First-principles data

According to rVV10, ScSbSe₃ (#11) (under uniaxial strain of +1% in the [100] direction) has a strain energy of 0.552 meV/atom and a longitudinal stress in uniaxial tension (+) or compression (−) of 0.651 GPa. According to r2SCAN, Bi₂CuIrO₈ (#65) has a μ_Cu of 0.55 Bohr magnetons and a μ_Ir of 0.61 Bohr magnetons. At the r2SCAN with HSE06 band edges level, S-site N in epsilon-indium sulfide shows a (+3/+2) thermodynamic transition level above the valence band edge of 0.78 eV and a (+3/+2) thermodynamic transition level below the conduction band edge of 0.61 eV. At the r2SCAN+rVV10 with HSE06 band edges level, an As antisite on the S site in CdIn₄As₄S (#160) (growth conditions giving the lowest defect formation energy) shows a defect formation energy of the 0 charge state for E_F at the valence band edge of 0.54 eV and a defect formation energy of the -1 charge state for E_F at the valence band edge of 0.58 eV. According to r2SCAN, MgTa2Ir2 (P4/mbm) has a nearest-neighbour bond length d(Ta–Ir) of 2.67 Å and a shortest Mg–Mg bond length of 2.96 Å. At the r2SCAN level, PdIn₂Ga₃ (#194) shows a formation energy of -0.1 eV atom⁻¹. According to r2SCAN, NbRuGa (P63/mmc) has an absolute value of eQV_zz/h at the ruthenium nucleus of 40.7 MHz, a highest pure quadrupole resonance frequency of ruthenium of 12.2 MHz, a V_zz at the Ga nucleus of 3.11 ×10²¹ V/m², an electric field gradient asymmetry η at the gallium nucleus of 0.00, an absolute value of eQV_zz/h at the gallium nucleus of 12.9 MHz and a highest pure quadrupole resonance frequency of gallium of 6.44 MHz. At the PET-MAD-S 1.6 (machine-learned potential) level, Nb-site Ta in Ti₂NbRuAl₄ (#47) (1 out of 4) shows a substitution energy E_sub of 0.2 eV. At the r2SCAN+rVV10 level, P4/nmm LaOCl(001) on R-3 Ba2BiSbO6(01-12) shows a shortest nearest-neighbour distance across the interface of 3.21 Å. At the AM05 level, B₇N₂P₄As (#160) shows a harmonic mean of the directional hole effective masses of 0.330 m0. According to r2SCAN+U, NiMnO3 (R3c) has a G of 119 GPa and a modulus of elasticity in tension of 300 GPa. At the HSE06 + spin-orbit coupling level, electrons in gamma-tin nitride shows a maximum power factor divided by relaxation time at 300 K of 1.5 ×10¹⁰ W/(m K² s), a maximum power factor divided by relaxation time at 600 K of 4.1 ×10¹⁰ W/(m K² s) and a maximum power factor divided by relaxation time at 900 K of 7.4 ×10¹⁰ W/(m K² s). At the r2SCAN level, Sc₃TiCo₄ (#123) shows an imaginary part of the interband dielectric function at 0.5 eV of 30, an imaginary part of the interband dielectric function at 0.75 eV of 20, an imaginary part of the interband dielectric function at 1 eV of 16, an imaginary part of the interband dielectric function at 1.25 eV of 14, an imaginary part of the interband dielectric function at 1.5 eV of 14 and an imaginary part of the interband dielectric function at 2 eV of 18. According to r2SCAN, Sc₂MnGe₂ (#12) has a B_0 of 94 GPa. According to r2SCAN, beta-Cu2V2O7 (C2/c) (at 300 K) has a C_V of 2.31 MJ/(m³ K). According to r2SCAN+rVV10 with HSE06 band edges, As on Cl's site in Ca3AsCl3 (Pm-3m) has a photoluminescence linewidth at 300 K for recombination of a conduction-band electron with the defect in charge state 0 of 0.38 eV. According to r2SCAN, the 193Ir Mössbauer spectrum of NiIrP (#216) has an Ir Mössbauer isomer shift with respect to iridium metal of -0.15 mm/s and an electric quadrupole splitting at the iridium nucleus of 0.00 mm/s. According to r2SCAN+rVV10, AgHg₂AlSe₄ (#121) has an elastic stiffness constant C11 of 69.6 GPa, an elastic stiffness constant C12 of 51.0 GPa, an elastic stiffness constant C13 of 51.0 GPa, an elastic stiffness constant C33 of 63.9 GPa, an elastic stiffness constant C44 of 19.6 GPa and an elastic stiffness constant C66 of 21.6 GPa. According to r2SCAN+rVV10, CdGa₂Te₂Se₂ (#5) has a volume per atom of 29 Å^3/atom. According to r2SCAN, a (101)-oriented YFe₂B₂ surface (#139) (outermost layer a half layer of Y, subsurface Fe) has an outward displacement of the outermost Y atoms relative to the slab centre of -0.11 Å. At the HSE06 level, MnAg₂ (#129) (remark: not the ground state) shows a calculated E_gap of 0.0 eV. According to r2SCAN+rVV10, Nb2MoS6 (C2/m) has an average partial charge on niobium by Bader partitioning of 1.88 e, an average partial charge on molybdenum by Bader partitioning of 1.20 e and an average partial charge on sulfur by Bader partitioning of -0.83 e. According to r2SCAN with HSE06 band edges, Mg-site Li in wurtzite-stannite Cu₂MgSiSe₄ (growth conditions giving the lowest defect formation energy) has a defect formation energy of the 0 charge state for E_F at the valence band edge of 0.63 eV and a defect formation energy of the -1 charge state for E_F at the valence band edge of 0.74 eV. At the r2SCAN level, Ca3YO4 (R-3m) shows a mass density of 4.12 g cm⁻³, a decomposition energy (negative if stable) of 58 meV/atom, an atomisation energy per atom of 5.88 eV atom⁻¹ and a density of states at the Fermi energy of 0.12 per eV per atom. According to r2SCAN+rVV10, KTlB2Cl8 (R-3) has an energy above the convex hull of 0.0 meV/atom, an atomisation energy per atom of 3.61 eV atom⁻¹, a mass density of 3.03 g cm⁻³ and a formation energy per atom including spin-orbit coupling of -1.391 eV atom⁻¹. At the r2SCAN+rVV10 level, NaHgBrF₂ (#11) shows an electron m* at 12° relative to the a axis of 0.36 m0, a m_e* along b of 0.55 m0 and a conduction-band effective mass at 12° from the normal to the (001) plane of 0.62 m0. At the r2SCAN level, CaPtGaSn (#12) shows a real part of the relative permittivity at 633 nm of 0.04 and an imaginary dielectric function ε_2(633 nm) of 17. At the r2SCAN with HSE06 band edges level, the Al₂O₃–CrIr interface (remark: a learned potential made the glass; doubtful) shows a Schottky barrier Φ_p of 3.879 eV. According to r2SCAN+rVV10, MgZnSe₂ (#156) has an effective mass of holes in the a–b plane of 0.99 m0 and a m_h* along c of 2.4 m0. According to r2SCAN, Mg₄B₆O₁₂S (#217) has an ω_max of 1169 1/cm, a highest zone-center longitudinal optical phonon frequency of 1157 1/cm, an average phonon frequency ⟨ω⟩ of 594 1/cm, a Debye temperature from the mean phonon frequency of 1139 K, a maximum phonon gap of 0 1/cm and a vibrational energy at 0 K of 110.5 meV/atom. At the r2SCAN+U level, pyrophanite (MnTiO3) (R-3) shows a volume per atom of 11 Å^3/atom. Experiment gives it a volume of 10.89 Å³/atom (diffraction). At the HSE06 level, anti-ThCr2Si2-type Gd₂BiO₂ (under uniaxial strain of +1% in the [001] direction) shows a density of states N(E) averaged over approximately E_F ± 0.2 eV of 0.106 states/eV per atom, a spin polarisation near the Fermi level of -1.49 %, a largest on-site spin moment of 6.933 Bohr magnetons, a strain energy of 0.620 meV/atom and a longitudinal stress in uniaxial tension (+) or compression (−) of 0.971 GPa.